{"formula": "CoFeSiTi", "sg": "No. 216", "case": "constrained to the CrFeCoSi lattice", "xc": "PBEsol+DMFT", "Sommerfeld constant [mJ/(mol K²)]": 18.804}
{"formula": "Cr5V4", "sg": "No. 139", "case": "(110) surface, 6.1 Å slab", "xc": "PBEsol+DMFT", "Sommerfeld constant [mJ/(mol K²)]": 41.571}
{"formula": "PdCu6Ge", "sg": "P-6m2", "xc": "r2SCAN", "energy above the convex hull [meV per atom]": 59, "cohesive energy (E_coh) [eV atom⁻¹]": 3.96, "Fermi-level density of states [per eV per atom]": 0.31, "band-structure Sommerfeld coefficient γ_band [mJ/(mol K²)]": 5.76, "crystallographic density Dx [g/cm³]": 9.41}
{"formula": "a-NiSiB (atomic ratio Ni:Si:B = 80:2:18)", "xc": "r2SCAN", "remark": "a learned potential made the glass", "phonon entropy Sph (T = 300 K) [k_B per atom]": 3.16, "zero-point vibrational energy [meV per atom]": 47.1}
{"formula": "In3AsS2", "sg": "Pmn21", "xc": "a learned potential, harmonic, at constant volume, on a structure that the potential relaxed and DFT didn't", "harmonic heat capacity at 298 K by a learned potential [J/(mol K)]": 139.2}
{"formula": "EuGe2-type CaSi2", "sg": "P-3m1", "xc": "PBEsol", "softest optical mode frequency at q = 0 (negative if unstable) [cm⁻¹]": 186.2, "mean linear thermal expansivity at room temperature [×10⁻⁶ K⁻¹]": 11.80, "Grüneisen coefficient at a temperature of 300 K": 1.151, "molar heat capacity at constant pressure and 300 K [J/(mol K)]": 67.56, "entropy at 298.15 K [J/(mol K)]": 80.64}
{"formula": "Au2Pd8Te", "sg": "No. 12", "case": "(100) surface, 6.9 Å slab", "xc": "PBEsol+DMFT", "Sommerfeld constant [mJ/(mol K²)]": 13.50}
{"formula": "Cu2GeTe4Zn", "sg": "No. 121", "xc": "r2SCAN+rVV10", "vibrational entropy at 50 K [J/(mol K)]": 51.2, "vibrational entropy at 100 K [J/(mol K)]": 130.4, "vibrational entropy at 200 K [J/(mol K)]": 246.4, "vibrational entropy at 298 K [J/(mol K)]": 321.6, "vibrational entropy at 600 K [J/(mol K)]": 458.4, "vibrational entropy at 1000 K [J/(mol K)]": 559.2}
{"formula": "AlNi4Sc2Si3", "sg": "No. 115", "xc": "r2SCAN", "energy above the convex hull [meV per atom]": 34, "cohesive energy (E_coh) [eV atom⁻¹]": 5.20, "Fermi-level density of states [per eV per atom]": 0.56, "band-structure Sommerfeld coefficient γ_band [mJ/(mol K²)]": 13.2, "crystallographic density Dx [g/cm³]": 5.21}
{"formula": "La3Ni8Y", "sg": "No. 160", "xc": "r2SCAN", "energy above the convex hull [meV per atom]": 26, "cohesive energy (E_coh) [eV atom⁻¹]": 4.70, "Fermi-level density of states [per eV per atom]": 0.48, "band-structure Sommerfeld coefficient γ_band [mJ/(mol K²)]": 13.6, "crystallographic density Dx [g/cm³]": 8.45}
{"formula": "NbNi2Mg", "sg": "P4/mmm", "xc": "PBEsol+DMFT", "Sommerfeld constant [mJ/(mol K²)]": 7.868}
{"formula": "S8Ta2VW", "sg": "No. 44", "case": "at a pressure of 0.5 GPa", "xc": "PBEsol+DMFT", "Sommerfeld constant [mJ/(mol K²)]": 18.74}
{"formula": "Al4Pt2Rh", "sg": "No. 166", "xc": "PBEsol+DMFT", "Sommerfeld constant [mJ/(mol K²)]": 2.282}
{"formula": "Bi2Ca", "sg": "No. 63", "xc": "r2SCAN+rVV10", "vibrational entropy at 50 K [J/(mol K)]": 33.0, "vibrational entropy at 100 K [J/(mol K)]": 71.7, "vibrational entropy at 200 K [J/(mol K)]": 119.1, "vibrational entropy at 298 K [J/(mol K)]": 148.2, "vibrational entropy at 600 K [J/(mol K)]": 199.8, "vibrational entropy at 1000 K [J/(mol K)]": 237.9}
{"formula": "Cu3Ni4O12Zn", "sg": "No. 204", "xc": "r2SCAN+U", "energy above the convex hull [meV per atom]": 121, "Fermi-level density of states [per eV per atom]": 0.19, "band-structure Sommerfeld coefficient γ_band [mJ/(mol K²)]": 8.8, "crystallographic density Dx [g/cm³]": 6.30}
{"formula": "Al2Sn4O10(O2)", "sg": "P-1", "xc": "r2SCAN+rVV10, harmonic", "band-edge frequency ratio f_upper/f_lower of the first phononic bandgap calculated with r2SCAN (1 if no gap exists)": 1.01, "zero-point energy (r2SCAN) [meV per atom]": 75.4, "r²SCAN-calculated S_vib at 298 K [J/(mol K)]": 338}
{"formula": "SrY4Ag5", "sg": "P4/mmm", "xc": "r2SCAN", "energy above the convex hull [meV per atom]": 18, "cohesive energy (E_coh) [eV atom⁻¹]": 3.56, "Fermi-level density of states [per eV per atom]": 0.62, "band-structure Sommerfeld coefficient γ_band [mJ/(mol K²)]": 14.5, "crystallographic density Dx [g/cm³]": 6.57}
{"formula": "ZnCO3", "sg": "Pnma", "measured": "ZnCO3 (R-3c): heat capacity = 79.7 J/(mol K) (298.15 K, evaluated table of thermochemical data)", "xc": "r2SCAN", "constant-volume heat capacity at 50 K [J/(mol K)]": 12.5, "constant-volume heat capacity at 100 K [J/(mol K)]": 36.5, "constant-volume heat capacity at 200 K [J/(mol K)]": 63.5, "constant-volume heat capacity at 298 K [J/(mol K)]": 78.5, "constant-volume heat capacity at 600 K [J/(mol K)]": 103.5, "constant-volume heat capacity at 1000 K [J/(mol K)]": 115.0}
{"formula": "Hf2N6Ti3Zr", "sg": "No. 12", "xc": "r2SCAN", "energy above the convex hull [meV per atom]": 59, "cohesive energy (E_coh) [eV atom⁻¹]": 6.99, "Fermi-level density of states [per eV per atom]": 0.38, "band-structure Sommerfeld coefficient γ_band [mJ/(mol K²)]": 10.8, "crystallographic density Dx [g/cm³]": 8.77, "DFT+SOC formation energy [eV atom⁻¹]": -1.887}
{"formula": "Mg2ZnTeO6", "sg": "R3", "xc": "r2SCAN", "vibrational entropy at 50 K [J/(mol K)]": 7, "vibrational entropy at 100 K [J/(mol K)]": 33, "vibrational entropy at 200 K [J/(mol K)]": 101, "vibrational entropy at 298 K [J/(mol K)]": 165, "vibrational entropy at 600 K [J/(mol K)]": 312, "vibrational entropy at 1000 K [J/(mol K)]": 432}
{"formula": "URuGa", "sg": "P-62m", "xc": "r2SCAN", "constant-volume heat capacity at 50 K [J/(mol K)]": 33.6, "constant-volume heat capacity at 100 K [J/(mol K)]": 57.3, "constant-volume heat capacity at 200 K [J/(mol K)]": 69.6, "constant-volume heat capacity at 298 K [J/(mol K)]": 72.3, "constant-volume heat capacity at 600 K [J/(mol K)]": 74.1, "constant-volume heat capacity at 1000 K [J/(mol K)]": 74.7}
{"formula": "IrSbY2", "sg": "No. 38", "xc": "r2SCAN", "energy above the convex hull [meV per atom]": 111, "cohesive energy (E_coh) [eV atom⁻¹]": 5.50, "Fermi-level density of states [per eV per atom]": 0.34, "band-structure Sommerfeld coefficient γ_band [mJ/(mol K²)]": 3.16, "crystallographic density Dx [g/cm³]": 8.41, "DFT+SOC formation energy [eV atom⁻¹]": -1.005}
{"formula": "TiCoSi", "sg": "Pnma", "xc": "PBEsol+DMFT", "Sommerfeld constant [mJ/(mol K²)]": 7.368}
{"formula": "Al2CFe6", "sg": "No. 123", "xc": "r2SCAN", "energy above the convex hull [meV per atom]": 87, "cohesive energy (E_coh) [eV atom⁻¹]": 4.83, "Fermi-level density of states [per eV per atom]": 0.42, "band-structure Sommerfeld coefficient γ_band [mJ/(mol K²)]": 8.91, "crystallographic density Dx [g/cm³]": 6.41}